Q: What does r²SCAN+U give for Ag2CrF6 (No. 12)?
A: The density is 5.13 g/cm3 and the ΔE vs. competing phases is 25 meV atom⁻¹.

Q: What does GFN1-xTB (tight binding) give for W4SSe7 (No. 8) (+3% uniaxial strain along [100])?
A: The E_strained − E_unstrained is 2.904 meV atom⁻¹ and the uniaxial tensile stress (negative in compression) is 1.466 GPa.

Task: estimate the GGA-PBE result for CsFeHgAs (P4/nmm).
Answer: density 6.68 g/cm3, ΔE vs. competing phases 23 meV atom⁻¹, atomization energy per atom 2.46 eV atom⁻¹ and density of states at the Fermi energy 0.75 per eV per atom

Q: What does GGA-PBEsol give for antiperovskite Sc3InC (Pm-3m)?
A: The theoretical bandgap is 0.00 eV.

Q: What does r²SCAN give for AgGaSiTe4 (No. 82)?
A: The density is 5.45 g/cm3, the ΔE vs. competing phases is 41 meV atom⁻¹ and the atomization energy per atom is 2.98 eV atom⁻¹.

Task: estimate the r²SCAN result for Sc3B4S (No. 166).
Answer: total magnetic moment per atom 0.00 μB per atom

Task: estimate the r²SCAN result for TaMo4 (No. 139).
Answer: theoretical bandgap 0.00 eV

Q: What does LDA give for a 2D sheet of GeSb2Se4 (No. 160) (1 layer)?
A: The cleavage energy is 0.35 J/m².

Task: estimate the PBEsol+DMFT at 600 K result for Tl2FeSe2 (No. 12) (double counting: following, kelvin: 600).
Answer: minimum of the magnetic-ion character at the VBM and at the CBM (DMFT, 0 if gapless or if the gap is set by a wide band) 0.0 %

Q: What does PBEsol, from the optical spectrum give for CaAu (No. 221) (wavelength: 633, thickness: 10)?
A: The intraband plasma frequency is 6.93 eV.

Q: What does GGA-PBE give for the (010) facet of baddeleyite (ZrO2) (10.4 Å film)?
A: The surface ionisation energy is 3.48 eV.

Task: estimate the r²SCAN result for Gd4ScN5 (No. 166).
Answer: modulus of rigidity (G) 116 GPa and E 283 GPa

Task: estimate the PBEsol+DMFT at 600 K with a fixed double counting, paramagnetic result for Ti2Fe2Co2InSn (No. 166) (double counting: fixed, kelvin: 600).
Answer: energy gap from paramagnetic DMFT 0.0 eV, ratio of the DMFT effective mass to the band mass 1.9, Sommerfeld constant per formula unit calculated within DMFT 41.1 mJ/(mol K²), largest long-lived local moment along one axis in paramagnetic DMFT 0.5 μ_B and largest single-axis instantaneous local moment from dynamical mean-field theory 1.79 μ_B

Task: estimate the PET-OMat-S (machine-learned potential) result for cristobalite-type BPO4 (No. 82).
Answer: average κ_L at 300 K 47.59 W/(m K), κ_lat ⊥ c at 300 K 50.17 W/(m K), phonon thermal conductivity along the c-axis at 300 K 42.44 W/(m K) and κ_l,avg (300 K, no isotope scattering) 47.81 W/(m K)

Q: What does r²SCAN+rVV10 give for TlPbF3 (No. 161)?
A: The modulus of rigidity (G) is 5 GPa and the E is 13 GPa.

Q: What does r²SCAN give for Tl2MgCl4 (No. 139)?
A: The density is 4.89 g/cm3, the ΔE vs. competing phases is 8 meV atom⁻¹ and the atomization energy per atom is 3.19 eV atom⁻¹.

Task: estimate the r²SCAN result for AlB2-type YB2 (P6/mmm).
Answer: enthalpy of formation -0.64 eV atom⁻¹

Q: What does r²SCAN give for KCo2As2 (No. 139)?
A: The r2SCAN square-wire resistivity ρ (w = 8 nm, T = 300 K) is 30.8 μΩ cm.

Q: What does r²SCAN give for MgHfFe3Ge (P-3m1)?
A: The enthalpy of formation is -0.22 eV atom⁻¹.

Q: What does HSE give for Na2BaSi2N4 (C2)?
A: The volume per atom is 15.4 A^3/atom.

Task: estimate the r²SCAN result for Nb7MoC8 (No. 225).
Answer: density 7.85 g/cm3, ΔE vs. competing phases 40 meV atom⁻¹, atomization energy per atom 7.51 eV atom⁻¹ and density of states at the Fermi energy 0.34 per eV per atom

Task: estimate the GGA-PBEsol result for the neutral point defect Br(Na) in NaBiF2Br2 (No. 99) (under +2% of biaxial strain in the (001) plane, 24-atom cell).
Answer: total magnetic moment per cell 2 μ_B and maximum local spin moment 0.878 μ_B

Measurements on K2GaAs2 (P21/c) find a volume of 31.43 Å³/atom (diffraction).
Q: What does r²SCAN+rVV10 give for K2GaAs2 (Pnma)?
A: The volume per atom is 29.4 A^3/atom.

Q: What does r²SCAN give for Pt2Ni2SiGe3 (No. 6) (-1.5% biaxial strain in the (010) plane)?
A: The length of lattice vector a is 5.396 Å, the length of lattice vector b is 3.641 Å, the unit cell dimension c is 5.893 Å, the density is 10.81 g/cm3, the average distance from each atom to its closest neighbor is 2.388 Å and the shortest Si–neighbor distance in the first coordination shell is 2.315 Å.

Task: estimate the anisotropic Eliashberg theory in PBEsol result for PaO2 (No. 225).
Answer: anisotropic Eliashberg T_c 0.8 K

Q: What does r²SCAN give for NaAlSiO4 (No. 173) (no spin)?
A: The theoretical bandgap is 4.56 eV.

Task: estimate the an estimate of Eu²⁺'s light (r²SCAN+U ΔSCF and a learned potential's force constants) result for K2NaAlO3 (No. 67) (site: K).
Answer: estimated Stokes shift of divalent europium luminescence 0.46 eV and estimated Eu²⁺ emission bandwidth at 300 K 275 meV

Task: estimate the r²SCAN+rVV10 result for Dy4O3Cl6 (No. 162) (temperature: 300).
Answer: lattice thermal conductivity along the most conductive direction at 300 K (dispersion-corrected r2SCAN) 5.6 W/(m K), isotopically pure average lattice thermal conductivity at 300 K (r2SCAN, BTE) 3.95 W/(m K), 4-phonon to total scattering rate ratio for heat-carrying modes (phonon BTE, r2SCAN, 300 K) 16 % and cutoff MFP giving half of the total lattice thermal conductivity at 300 K by the BTE with the r2SCAN meta-GGA 21.6 nm

Q: What does HSE give for BiMg2VO6 (No. 63)?
A: The theoretical E_g (direct) is 4.69 eV.

Task: estimate the r²SCAN result for Ti2MoB4 (Imm2).
Answer: volume per atom 9.5 A^3/atom

Task: estimate the r²SCAN+U result for Na2Al2Ti2O7 (No. 1).
Answer: enthalpy of formation -2.93 eV atom⁻¹

Task: estimate the TASK result for LiAuS (No. 70).
Answer: theoretical bandgap 2.62 eV